Calculated properties

ZrBa6S8 (#225) by r2SCAN+rVV10 (remark: without LO-TO splitting) → highest optical phonon frequency at Γ 288 1/cm
beta-Ga2O3 (C2/m), F on O's site next to Si on Ga's site by r2SCAN (remark: F_O–Si_Ga(0) has rearranged away from the named sites; at or just beyond a band edge in HSE06) → transition level (0/2+) above E_v 3.45 eV
Sn (100) on a TiO2 (101) (rutile type) substrate by r2SCAN+rVV10 → interfacial separation 2.38 Å
anorthite (Al2CaSi2O8) (#2), silicon-on-aluminum antisite (SiAl), 2i, frac. coords. 0.38 0.43 0.81, growth conditions minimizing the defect's E_form by r2SCAN with HSE06 band edges → E_f(q = +1, E_F = E_VBM) -4.11 eV, E_f(q = -1, E_F = E_VBM) 7.77 eV
VKCl2F2 (#65) by r2SCAN+U → nearest-neighbour V–F distance 1.94 Å, nearest-neighbour V–Cl distance 2.39 Å, nearest-neighbour K–Cl distance 3.21 Å
Mg2BaSe3 (#71), conduction electrons by r2SCAN + SOC → maximum power factor per unit relaxation time (PF/τ) for Seebeck magnitudes ≥ 100 μV/K at 900 K 14 ×10¹⁰ W/(m K² s)
monoclinic HfO2 (#14), sulfur at the oxygen position neighboring scandium at the hafnium position (SO–ScHf) by HSE06 (remark: S_O–Sc_Hf(+5) may not be converged; the host may rearrange around S_O(+6); S_O(+6) may not be converged; a level of S_O–Sc_Hf may be missing) → complex binding energy (isolated defects minus complex) for S_O[6+] + Sc_Hf[-] → (S_O–Sc_Hf)[5+] 2.05 eV
skutterudite Ru4CeSb12 by r2SCAN+rVV10 → volume per atom 23.6 A^3/atom
VLiCs2O4 (#36) by r2SCAN → density ρ 4.25 g cm⁻³, energy relative to competing phases -28 meV atom⁻¹, atomization energy per atom 4.82 eV/atom
Al8Fe4Sc (#139) by r2SCAN → compression modulus 123 GPa
SnGeS3 (#14) by GW (G0W0 from r2SCAN) → computed band-gap energy 2.54 eV; vs measured: band gap 2.23 eV
SrCuAs (P63/mmc), As vacancy by DD-RSH-CAM (remark: further charges may be stable) → donor level (0/+) above E_v 0.62 eV, donor ionization energy (0/+) 0.03 eV
Ru5Hf2B2Sb (#127) by r2SCAN → reflectance at a wavelength of 450 nm 51 %, reflectance at a wavelength of 550 nm 48 %, reflectance at a wavelength of 633 nm 49 %, reflectance at a wavelength of 650 nm 49 %
hexagonal Ni3N by r2SCAN with the coupling to phonons → r2SCAN electronic specific heat coefficient γ, including any spin-orbit correction 7.23 mJ/(mol K²)
Rh2O3(II)-type Fe2O3 by r2SCAN+U → G 96 GPa, Young modulus 250 GPa; vs measured: Fe2O3 (R-3c): shear modulus 91 GPa, Young's modulus 228 GPa (298 K)
B4P3Sb (P3m1), -0.5% uniaxial strain along [1-100] by PBEsol (remark: without LO-TO splitting) → highest optical phonon frequency at Γ 791 1/cm
SmTbNBr3 (C2/m) by r2SCAN+rVV10 → effective electron mass in the b direction 0.83 m_0, electron effective mass along a direction 14° from [100] 1.4 m_0, electron effective mass m_e* at 14° from the (001) normal 3.9 m_0
a-Al2O3/Fe3Bi interface by r2SCAN with HSE06 band edges (remark: a learned potential made the glass; doubtful) → p-type SBH 3.95 eV
Pt5Rh4Ni (#47) by r2SCAN → total magnetic moment per atom 0.00 Bohr magnetons per atom
Na6Si2S7 (#15) by r2SCAN → splitting of the top two valence bands 0.00 eV
Y3Mg3PtCuGa (P-6) by r2SCAN → resistivity–mean free path product along the worst axis 25.3 ×10⁻¹⁶ Ω m²
SnZrTe4 (#36) by r2SCAN+rVV10 → per-atom electron population of the occupied Zr(4d) states 3.0, DOS-weighted average of E − E_VBM over occupied Zr 4d states -2.61 eV, per-atom electron population of the occupied Sn(5s) states 1.6, DOS-weighted average of E − E_VBM over occupied Sn 5s states -7.17 eV, per-atom electron population of the occupied Sn(5p) states 2.2, per-atom electron population of the occupied Te(5s) states 1.8
ZnSiO3 ilmenite, evaluated at temperature T = 600 K by r2SCAN → intragranular κ_lat along the a axis (grain size 100 nm) 6.0 W/mK, b-axis lattice thermal conductivity of a single 100 nm grain 6.0 W/mK, lattice contribution to the thermal conductivity along c within one grain of size 100 nm 3.2 W/mK
LaSF (Pnma) by HSE06 → computed minimum vertical gap between the valence and conduction bands 4.07 eV, computed band gap with SOC 4.07 eV; vs measured: LaSF (tetragonal, PbFCl type, P4/nmm): optical gap 3.0 eV (diffuse reflectance)